DFT results

rSCAN gives strontium nickelate (space group P63mc) ((11-20) in-plane biaxial strain of -2.25%) a theoretical Eg^dir of 1.678 eV.
HSE gives Pb4SSe2Te (space group P4/mmm) a theoretical Eg^dir of 0.507 eV.
DD-r2SCANH gives magnesium metagermanate (space group R32) a theoretical Eg^dir of 6.399 eV. Experimentally, MgGeO3 (Pbca) has an optical gap of 5.68 eV (polycrystal, 295 K, diffuse reflectance).
r²SCAN gives the (11-20) calcium nitride bromide surface (space group R-3m) (film thickness 5.5 Å) a theoretical Eg^dir of 0.952 eV.
evGW0@r2SCAN gives K2GeBr4 (space group C2/m) a theoretical Eg^dir of 4.377 eV.
GW (G₀W₀@r2SCAN) predicts that CBr2O4 (space group Pna21) has a theoretical Eg^dir of 4.404 eV.
HISS gives C12H16Cl4N2O6Pt (space group P-1) (at 2 GPa) a theoretical Eg^dir of 3.112 eV.
rVV10 gives C8H6Se2 (space group P21/c) (at 6 GPa) a theoretical Eg^dir of 2.030 eV.
r2SCAN+rVV10 predicts that Mo2ZnMgN4 (space group P-3m1) (-3.6% [0001] uniaxial strain) has a theoretical Eg^dir of 2.007 eV.
DD-r2SCANH predicts that SnPbBa2Se3S (space group Pm) (-1% [001] uniaxial strain) has a theoretical Eg^dir of 2.148 eV.
r²SCAN gives PbTlGeO3F (space group P-6m2) a theoretical Eg^dir of 3.145 eV.
HSE03 predicts that the (110) AuBa2P surface (space group Fm-3m) (film thickness 13.8 Å) has a theoretical Eg^dir of 0.927 eV.
GGA-PBEsol predicts that InVO4 (space group I41/a) has a theoretical Eg^dir of 1.719 eV.
revTPSS gives Zr2LaNaO6 (space group R3) (-0.75% [1-100] uniaxial strain) a theoretical Eg^dir of 4.168 eV.
HSE06+D3 gives Al2Mg2Se3Te2 (space group P-3m1) a theoretical Eg^dir of 3.032 eV.
MS0 predicts that H4PbNCl3 (space group R3) (at 8 GPa) has a theoretical Eg^dir of 2.501 eV.
SCAN+rVV10 predicts that CdPb4S2Te3 (space group Cm) (at 4 GPa) has a theoretical Eg^dir of 0.746 eV.
r²SCAN predicts that CdCuNaS2 (space group P3m1) (at 4.5 GPa) has a theoretical Eg^dir of 0.668 eV.
N12 predicts that ZnHgTe2 (space group I-42d) (at 4.5 GPa) has a theoretical Eg^dir of 0.481 eV.
r2SCAN+D3(BJ)-ATM gives TaScSr2O6 (space group P4/mmm) a theoretical Eg^dir of 3.432 eV.
CAM-B3LYP predicts that indium sulfide (space group Cc) (-4.5% strain along the [010] axis, no transverse cell relaxation) has a theoretical Eg^dir of 5.428 eV. When unstrained In2S3 (β, I41/amd) is measured, the smallest direct gap is 2.03 eV (300 K, optical).
r2SCAN+D3(BJ) gives Cs3AgGe4 (space group Pmmn) a theoretical Eg^dir of 1.480 eV.
HSE predicts that Rb2LaBiTe4 (space group P2/m) has a theoretical Eg^dir of 2.197 eV.
HSE12 gives calcium nitride (space group P63/mmc) a theoretical Eg^dir of 2.711 eV. When Ca3N2 (α, anti-bixbyite, Ia-3) is measured, the band gap is 1.55 eV.